First-principles data

According to r2SCAN+rVV10 with HSE06 band edges, a film of SnF₄(001) (I4/mmm) on GaAs(100) (F4̄3m) has an Ev(SnF₄) - Ev(GaAs) of -4.92 eV and an Ec(SnF₄) - Ec(GaAs) of -0.683 eV.
According to r2SCAN, Ca2CdN2 (space group I4/mmm) has a formation energy relative to the convex hull of 4 meV/atom, a cohesive energy (E_coh) of 3.65 eV atom⁻¹ and a D_calc of 4.28 g/cm³.
At the WC level, the Ti-Mo-Ru compound TiMo₃Ru₄ (space group P6̄m2, No. 187) shows a density of states within about 0.2 eV of the Fermi energy of 1.110 states/eV per atom.
According to r2SCAN+U, rubidium silver iron fluoride (RbAgFeF₆) (space group Imm2, No. 44) has a D_calc of 4.15 g/cm³ and a formation energy with respect to competing phases of 27 meV/atom.
At the r2SCAN+rVV10 level, BiS₂(101̄) (C2/m) deposited on CaF₂(111) (Fm3̄m) shows a work of separation W_sep of 0.369 J m⁻², a minimum interfacial distance of 2.75 Å and an interfacial dipole energy of 0.556 eV.
At the r2SCAN level, the Hf-Co-Ga compound Hf₆CoGa₂ (space group P6̄2m, No. 189) shows a stiffness matrix element C11 of 211 GPa, a stiffness matrix element C12 of 89.6 GPa, a stiffness matrix element C13 of 86.1 GPa, a stiffness matrix element C33 of 200 GPa and a stiffness matrix element C44 of 80.5 GPa.
According to HSE06, scandium telluride (Sc₂Te₃) (space group Fddd, No. 70) (+0.5% isotropic strain within the (100) plane) has a computed bandgap energy of 0.71 eV.
According to r2SCAN+D3(BJ), lanthanum rhodium platinum phosphide (La₂RhPtP₂) (space group P6̄m2, No. 187) has a density of states within about 0.2 eV of the Fermi energy of 0.299 states/eV per atom.
According to HSE06, potassium cadmium chloride (K₄CdCl₆) (space group R3̄c, No. 167) (+1.5% isotropic strain within the (0001) plane) has a volume of 30.2 Å^3/atom. Experimentally, unstrained K4CdCl6 (R-3c) has a volume of 27.64 Å³/atom (diffraction).
At the r2SCAN level, the (111) surface of L21 AlMnAu₂ (Al termination above Au and, on the other side, Au termination above Mn) shows a mean surface excess energy per unit area of 1.19 J m⁻² and a mean surface stress (fxx + fyy)/2 (tension positive) of 1.4 N/m.
According to MACE-MPA-0 (machine-learned potential), cesium silver ruthenium chloride (CsAgRuCl₆) (space group P312, No. 149) has a heat of formation of -0.98 eV atom⁻¹.
At the r2SCAN level, K3NaN4Cl2 (space group Cm) shows a lowest optical phonon frequency at Γ (imaginary shown as negative) of 70.39 cm^-1.
According to r2SCAN+rVV10, Si₂BP (space group I4̄2d, No. 122) has a B0 of 127 GPa.
According to r2SCAN, Rb₂CsAt₃ (space group P3̄m1, No. 164) has an electron effective mass of 0.30 mₑ.
At the r2SCAN level, the (110) surface of neptunium chloride (NpCl₄) (space group I4₁/amd, No. 141) (11.6 Å slab) (remark: doubtful: the cell isn't fully relaxed) shows an E_surf of 0.25 J m⁻².
According to r2SCAN, yttrium scandium protactinium oxide (YScPa₂O₈) (space group P4̄2m, No. 111) has a volume of 12.5 Å^3/atom.
At the HSE06 level, HgAu2Te2 (space group C2/m) shows a computed lowest direct bandgap of 1.01 eV, a computed band-gap energy (incl. SOC) of 0.44 eV and a computed smallest same-k valence-to-conduction gap with SOC of 0.98 eV.
According to PBEsol, the Ti-Rh-Cd-Al compound TiRh₄Cd₂Al (space group P4/mmm, No. 123) has a computed bandgap energy of 0.00 eV.
At the r2SCAN level, amorphous 40.2Al₂O₃–20.5Lu₂O₃–29.1HfO₂–10.3Sc₂O₃ (mol%) (remark: a learned potential made the glass) shows a DC dielectric constant of 14.400.
At the r2SCAN+rVV10 and r2SCAN level, PdSeO₃ (space group P2₁/m, No. 11) shows a mean LO phonon frequency ωLO of 60 meV.
At the HSE06 level, CrMo₂Si₂B₆P₁₂ (space group C2, No. 5) shows a volume of 15.6 Å^3/atom.
According to r2SCAN+rVV10, the (001) surface of dehydroxylated pyrophyllite (Al₂Si₄O₁₁) (space group P1̄, No. 2) (2 O termination above O) has a computed surface band gap of 4.84 eV.
According to PBEsol, InNbO4 (space group Cmmm) has a computed bandgap energy of 2.03 eV.
At the r2SCAN with HSE06 band edges level, antisite P on the Si sublattice in chalcopyrite ZnSiP₂ shows a transition level ε(1+/0) measured from the VBM of 1.72 eV and a transition level ε(1+/0) measured down from the CBM of 0.27 eV.
At the r2SCAN level, the Mn-Co compound MnCo₇ (space group Fm3̄m, No. 225) shows a D_calc of 8.69 g/cm³, a cohesive energy (E_coh) of 4.51 eV atom⁻¹ and a DOS(EF) of 0.69 per eV per atom.
At the r2SCAN+U+rVV10 level, potassium manganese tin chloride (KMnSnCl₅) (space group C2/c, No. 15) shows a paramagnetic Curie–Weiss temperature of -5.3 K.
At the r2SCAN level, half-Heusler SnAuMg shows a heat of formation of -0.47 eV atom⁻¹.
According to r2SCAN, the (101̄1) surface of D019 SnFe₃ (space group P6₃/mmc, No. 194) (2 Fe termination above Sn) has a μ_loc (topmost Fe atoms) of 2.92 μB.
According to r2SCAN+rVV10 with HSE06 band edges, As vacancy in Sr4SbAsO (space group I4mm) has an unpaired-electron count n_unp at a net charge of +3 of 0.00, an unpaired-electron count n_unp at a net charge of +2 of 1 and an unpaired-electron count n_unp at a net charge of +1 of 0.00.
At the r2SCAN+rVV10 with HSE06 band edges level, Pm-3m NiAl(110) on I-42d AgAlTe2(103), fit 4 (remark: this method failed a lab check: a barrier's change between two metals on one substrate) shows an Ec − EF at the interface of 1.07 eV and an EF − Ev at the interface of 0.891 eV.
According to HSE06, francium lanthanum zinc selenide (FrLaZnSe₃) (space group Cmcm, No. 63) has a computed bandgap energy of 2.98 eV.
At the rigid-ion Morse (force field) level, Mg₂GeO₄ (space group I4̄2d, No. 122) (remark: without LO-TO splitting) shows a maximum zone-center phonon frequency (no LO-TO splitting) of 873 cm^-1. Measurements on Mg2GeO4 (Fd-3m) find a highest zone-centre phonon of 777 cm⁻¹ (powder, Raman).